## SiP2O7 (P21/c, 40 atoms per cell, diffraction)
Measured results
cell volume V: 440.4 Å³

## FeCuCr4S8 (spinel, F-43m, 56 atoms per cell, powder, ordered tetrahedral cations)
Measured results
cell volume V: 970.6 Å³

## Pr3Si2Cl3O7 (P21, 30 atoms per cell, diffraction)
Measured results
cell volume V: 471.7 Å³

## Rb2TaCuS4 (Fddd, Z = 8, diffraction)
Measured results
cell volume V: 1804 Å³